AlGaO3 (R-3), temperature: 300 / Boltzmann equation in r2SCAN / mean lattice thermal conductivity at 300 K by the Boltzmann equation in r2SCAN: 16.11 W/(m K) / lattice thermal conductivity in r2SCAN at 300 K in the worst direction: 15.4 W/(m K) / ratio of the best direction's lattice thermal conductivity to the worst's at 300 K by the Boltzmann equation in r2SCAN: 1.14 / mean width of the phonons, as a share of their frequency, at 300 K by the Boltzmann equation in r2SCAN: 1.25 % / share of the lattice thermal conductivity that is tunnelling between modes at 300 K by the Boltzmann equation in r2SCAN: 2.87 %
Bi2TeS2 (R-3m), temperature: 300 / Boltzmann equation in r2SCAN+rVV10 / mean lattice thermal conductivity at 300 K by the Boltzmann equation in r2SCAN: 1.85 W/(m K) / lattice thermal conductivity in its worst direction at 300 K by the Boltzmann equation in r2SCAN: 0.77 W/(m K) / ratio of the best direction's lattice thermal conductivity to the worst's at 300 K by the Boltzmann equation in r2SCAN: 3.12 / mean width of the phonons, as a share of their frequency, at 300 K by the Boltzmann equation in r2SCAN: 4.49 % / share of the lattice thermal conductivity that is tunnelling between modes at 300 K by the Boltzmann equation in r2SCAN: 8.41 %
Ge3SiO8 (C2/m), temperature: 300 / Boltzmann equation in r2SCAN / mean lattice thermal conductivity at 300 K by the Boltzmann equation in r2SCAN: 36.01 W/(m K) / lattice thermal conductivity in r2SCAN at 300 K in the worst direction: 29.6 W/(m K) / ratio of the best direction's lattice thermal conductivity to the worst's at 300 K by the Boltzmann equation in r2SCAN: 1.49 / mean width of the phonons, as a share of their frequency, at 300 K by the Boltzmann equation in r2SCAN: 0.81 % / share of the lattice thermal conductivity that is tunnelling between modes at 300 K by the Boltzmann equation in r2SCAN: 1.17 %
Pb2TeSe (R-3m), temperature: 300 / Boltzmann equation in r2SCAN+rVV10 / mean lattice thermal conductivity at 300 K by the Boltzmann equation in r2SCAN: 1.17 W/(m K) / lattice thermal conductivity in its worst direction at 300 K by the Boltzmann equation in r2SCAN: 1.12 W/(m K) / ratio of the best direction's lattice thermal conductivity to the worst's at 300 K by the Boltzmann equation in r2SCAN: 1.13 / mean width of the phonons, as a share of their frequency, at 300 K by the Boltzmann equation in r2SCAN: 7.94 % / share of the lattice thermal conductivity that is tunnelling between modes at 300 K by the Boltzmann equation in r2SCAN: 18.49 % [observed: PbTe0.5Se0.5 (alloy, Fm-3m): thermal conductivity = 0.88 W/(m K) (295 K, less the electrons' part)]
BeZnTe2 (I-42d), temperature: 300 / Boltzmann equation in r2SCAN+rVV10 / mean lattice thermal conductivity at 300 K by the Boltzmann equation in r2SCAN: 16.71 W/(m K) / lattice thermal conductivity in r2SCAN with dispersion forces at 300 K in the worst direction: 15.88 W/(m K) / ratio of the lattice thermal conductivity in r2SCAN with dispersion forces at 300 K in the best direction to that in the worst: 1.08 / mean width of the phonons, as a share of their frequency, in r2SCAN with dispersion forces at 300 K: 0.5 % / share of the lattice thermal conductivity that is tunnelling between modes at 300 K by the Boltzmann equation in r2SCAN: 0.86 %
CsAlTe2 (C2/c), temperature: 300 / Boltzmann equation in r2SCAN / mean lattice thermal conductivity at 300 K by the Boltzmann equation in r2SCAN: 0.44 W/(m K) / lattice thermal conductivity in its worst direction at 300 K by the Boltzmann equation in r2SCAN: 0.24 W/(m K) / ratio of the best direction's lattice thermal conductivity to the worst's at 300 K by the Boltzmann equation in r2SCAN: 2.23 / mean width of the phonons, as a share of their frequency, in r2SCAN at 300 K: 3.5 % / share of the lattice thermal conductivity that is tunnelling between modes in r2SCAN at 300 K: 26 %
tetragonal bismuth chloride oxide, temperature: 300 / Boltzmann equation in r2SCAN+rVV10 / mean lattice thermal conductivity at 300 K by the Boltzmann equation in r2SCAN: 3.99 W/(m K) / lattice thermal conductivity in its worst direction at 300 K by the Boltzmann equation in r2SCAN: 1.40 W/(m K) / ratio of the lattice thermal conductivity in r2SCAN with dispersion forces at 300 K in the best direction to that in the worst: 3.8 / mean width of the phonons, as a share of their frequency, in r2SCAN with dispersion forces at 300 K: 3.0 % / share of the lattice thermal conductivity that is tunnelling between modes at 300 K by the Boltzmann equation in r2SCAN: 4.00 % [observed: thermal conductivity = 1.2 W/(m K) (polycrystal, in the basal plane, 295 K)]
V2CdMg2O8 (P21/c), temperature: 300 / Boltzmann equation in r2SCAN / mean lattice thermal conductivity at 300 K by the Boltzmann equation in r2SCAN: 1.31 W/(m K) / lattice thermal conductivity in its worst direction at 300 K by the Boltzmann equation in r2SCAN: 1.19 W/(m K) / ratio of the best direction's lattice thermal conductivity to the worst's at 300 K by the Boltzmann equation in r2SCAN: 1.28 / mean width of the phonons, as a share of their frequency, in r2SCAN at 300 K: 6.0 % / share of the lattice thermal conductivity that is tunnelling between modes in r2SCAN at 300 K: 63 %
TiZnCu2Te4 (P-42m), temperature: 300 / Boltzmann equation in r2SCAN / mean lattice thermal conductivity at 300 K by the Boltzmann equation in r2SCAN: 5.04 W/(m K) / lattice thermal conductivity in its worst direction at 300 K by the Boltzmann equation in r2SCAN: 5.03 W/(m K) / ratio of the best direction's lattice thermal conductivity to the worst's at 300 K by the Boltzmann equation in r2SCAN: 1.01 / mean width of the phonons, as a share of their frequency, at 300 K by the Boltzmann equation in r2SCAN: 1.00 % / share of the lattice thermal conductivity that is tunnelling between modes at 300 K by the Boltzmann equation in r2SCAN: 0.86 %
Pb3GeTe3S (R3m), temperature: 300 / Boltzmann equation in r2SCAN+rVV10 / mean lattice thermal conductivity at 300 K by the Boltzmann equation in r2SCAN: 1.19 W/(m K) / lattice thermal conductivity in its worst direction at 300 K by the Boltzmann equation in r2SCAN: 1.15 W/(m K) / ratio of the best direction's lattice thermal conductivity to the worst's at 300 K by the Boltzmann equation in r2SCAN: 1.09 / mean width of the phonons, as a share of their frequency, at 300 K by the Boltzmann equation in r2SCAN: 3.58 % / share of the lattice thermal conductivity that is tunnelling between modes at 300 K by the Boltzmann equation in r2SCAN: 8.39 %
GaCsSb3As (Pnma), temperature: 300 / Boltzmann equation in r2SCAN+rVV10 / mean lattice thermal conductivity at 300 K by the Boltzmann equation in r2SCAN: 1.85 W/(m K) / lattice thermal conductivity in its worst direction at 300 K by the Boltzmann equation in r2SCAN: 0.89 W/(m K) / ratio of the best direction's lattice thermal conductivity to the worst's at 300 K by the Boltzmann equation in r2SCAN: 4.23 / mean width of the phonons, as a share of their frequency, at 300 K by the Boltzmann equation in r2SCAN: 0.96 % / share of the lattice thermal conductivity that is tunnelling between modes at 300 K by the Boltzmann equation in r2SCAN: 4.49 %